## monoclinic BaCa2Ge2 [P21/m, no. 11]
DFT-r2SCAN results
energy above the convex hull: 71 meV/atom
atomisation energy per atom: 3.46 eV/atom
total DOS at the Fermi energy: 0.26 per eV per atom
unrenormalized Sommerfeld coefficient γ_0: 3.05 mJ/(mol K²)
D_calc: 3.91 g/cm^3

## orthorhombic TaRuSi [Ima2, no. 46]
DFT-r2SCAN results
energy above the convex hull: 28 meV/atom
atomisation energy per atom: 6.99 eV/atom
total DOS at the Fermi energy: 0.58 per eV per atom
unrenormalized Sommerfeld coefficient γ_0: 4.14 mJ/(mol K²)
D_calc: 11.82 g/cm^3
formation energy per atom including spin-orbit coupling: -0.681 eV/atom
measured: Sommerfeld coefficient = 7.86 mJ/(mol K²) (at low temperatures, from the heat capacity, on a polycrystal)

## monoclinic Gd5Ir2 [C2/c, no. 15]
DFT-r2SCAN results
energy above the convex hull: 0.0 meV/atom
atomisation energy per atom: 5.53 eV/atom
total DOS at the Fermi energy: 0.74 per eV per atom
unrenormalized Sommerfeld coefficient γ_0: 12.18 mJ/(mol K²)
D_calc: 10.27 g/cm^3
formation energy per atom including spin-orbit coupling: -0.609 eV/atom

## tetragonal Ca5Zn2Sn [I4/mcm, no. 140]
DFT-r2SCAN results
energy above the convex hull: 8 meV/atom
atomisation energy per atom: 2.48 eV/atom
total DOS at the Fermi energy: 0.72 per eV per atom
unrenormalized Sommerfeld coefficient γ_0: 13.52 mJ/(mol K²)
D_calc: 3.12 g/cm^3
formation energy per atom including spin-orbit coupling: -0.407 eV/atom